formula & symmetry & system & functional & remark & result & expt. \\
\hline
IrS$_2$ (iridium disulphide) & Pnma, orthorhombic & - & r2SCAN meta-GGA & - & computed lowest direct bandgap 0.74 eV; computed E$_g$ (with SOC) 0.63 eV & optical gap = 0.9 eV (298 K), optical gap = 0.9 eV (300 K, direct) \\
junction between GaAsP (P fraction 0.5625) and gallium phosphide, strained to GaP (001) & - & - & HSE06+SOC & - & CBO (GaP relative to GaAs$_{0.4375}$P$_{0.5625}$) 0.013 eV; VBO (GaAs$_{0.4375}$P$_{0.5625}$ relative to GaP) 0.353 eV; computed E$_g$(GaAs$_{0.4375}$P$_{0.5625}$) 1.851 eV; computed E$_g$(GaP) 2.218 eV & - \\
Sc$_6$SbO$_{12}$ & R$\bar{3}$, rhombohedral & - & r2SCAN meta-GGA & - & worst-axis ρ$_{0λ}$ 126 ×10⁻¹⁶ Ω m²; spin polarization of the current -100 % & - \\
Ca3C16Br2 & R-3m & - & r2SCAN+rVV10, for its lowest face & - & surface energy γ 0.26 J m⁻²; work function 2.85 eV & - \\
half-Heusler yttrium platinum antimonide & - & - & HSE06+SOC & - & intrinsic Seebeck coefficient at 300 K 292 μV/K; intrinsic Seebeck coefficient at 600 K 207 μV/K; intrinsic Seebeck coefficient at 900 K 118 μV/K & - \\
CaNaCl$_3$ & R$\bar{3}$, rhombohedral & - & r2SCAN+rVV10 & - & DOS effective mass m$_d$* of the conduction band 0.43 m0; effective density of states at the conduction band edge at 300 K 7.1e+18 cm⁻³; energy of the next conduction band above the lowest one 0.67 eV; hole effective mass m$_h$* 3.6 m0; valence band DOS mass 3.9 m0; hole effective density of states (Nv) at 300 K 1.9e+20 cm⁻³ & - \\
PrO$_4$N & Aem2, orthorhombic & - & r2SCAN+rVV10 shifted to the HSE06 gap & 4f levels left out & optical absorption edge at 1 μm⁻¹ (direct transitions only) 5.07 eV; computed excess of the optical onset over the energy gap 0.39 eV; optical absorption coefficient for vertical transitions at a wavelength of 589 nm 0.00 per μm; ideal solar cell efficiency for a 0.5 μm thick absorber with direct absorption only 0.0 % & - \\
ZnCsBP$_2$O$_8$ & P$\bar{1}$, triclinic & at a temperature of 300 K & r2SCAN meta-GGA & - & lattice thermal conductivity κ$_l$ in the c direction 1.1 W/m·K & - \\
β-quartz-type beryllium difluoride & - & - & r2SCAN meta-GGA & - & powder d$_{eff}$ 0.00 pm/V; largest second-harmonic generation d coefficient for all-parallel polarisations 0.00 pm/V & - \\
AlIr & P2$_1$3, cubic & - & PET-OMat-S (machine-learned potential) & - & formation enthalpy -0.8 eV per atom & AlIr (Pm-3m): formation enthalpy = -185 kJ/mol (by direct synthesis calorimetry) \\
Re$_2$K$_4$OCl$_{10}$ & I4/mmm, tetragonal & - & r2SCAN+rVV10 & - & modulus of rigidity 11.6 GPa; Young's modulus 29.2 GPa; Poisson's ratio 0.26; volumetric mass density 3.51 g/cm3; bulk modulus under hydrostatic loading 20.5 GPa; universal anisotropic index 0.46 & - \\
CaSrF$_4$ & P4/mmm, tetragonal & - & HSE06 hybrid DFT & - & computed E$_{gap}$ 9.1 eV & - \\